Computed values

A vacant platinum site in DyPtSb in F-43m (at the allowed chemical potentials that minimize its formation energy) was studied in r2SCAN with HSE06 band edges, where its formation energy at the VBM for charge state 0 equals 0.48 eV.
Within r²SCAN, Y2NS in R-3m is found to have a density of states at the Fermi energy of 0.31 per eV per atom.
ThPtP in P-6m2 was studied in r²SCAN, where its computed band gap E_g equals 0.00 eV.
B-gadolinia was studied in r²SCAN, where its G-modulus equals 62 GPa and its elastic modulus equals 162 GPa. When it is measured, the shear modulus is 58 GPa (monoclinic, polycrystal, 293 K, zero porosity, read from graph) and the Young's modulus is 157 GPa (powder, sonic resonance).
Fr2LuAgBr6 in Fm-3m was studied in r2SCAN+rVV10, where its average volume of francium atoms by Bader partitioning equals 43.0 Å3, its average volume of silver atoms by Bader partitioning equals 19.4 Å3, its average volume of lutetium atoms by Bader partitioning equals 13.9 Å3 and its average volume of bromine atoms by Bader partitioning equals 37.2 Å3.
a largely disordered Cd gate electrode on HfO2, with 7 interfacial O atoms per nm² was studied in r2SCAN with HSE06 band edges (remark: a learned potential made the glass; doubtful), where its Schottky barrier height for holes equals 2.875 eV.
In2RhS4 in Imma was studied in r²SCAN, where its Rh-site V_zz equals 0.86 ×10²¹ V/m² and its EFG asymmetry parameter η at the Rh site equals 0.77.
Within TM, Pb4ZnTeSe4 in I4/m is found to have an electron effective mass m* of 0.23 mₑ.